DFT results

- LuRuSn (P4/nmm, tetragonal): r2SCAN mass density 10.03 g/cm^3, nearest-neighbor distance averaged over all atoms 2.767 angstrom, a-axis lattice constant 4.466 angstrom, unit-cell parameter c 6.555 angstrom, ⟨d⟩ from the Lu site to its 10 NNs 3.075 angstrom
- BF10PSr (P-62m, hexagonal): r2SCAN mass density 3.11 g/cm^3
- Cs3NiO2 (P42/mnm, tetragonal): r2SCAN mass density 4.861 g/cm^3, nearest-neighbor distance averaged over all atoms 2.385 angstrom, a-axis lattice constant 6.565 angstrom, unit-cell parameter c 7.758 angstrom, average Cs-site bond length (first coordination sphere) 3.039 angstrom [observed: a = 6.434, c = 8.084 Å (298 K, powder X-ray diffraction)]
- Ag6BaTe4 (Cm, monoclinic): r²SCAN+rVV10 mass density 7.25 g/cm^3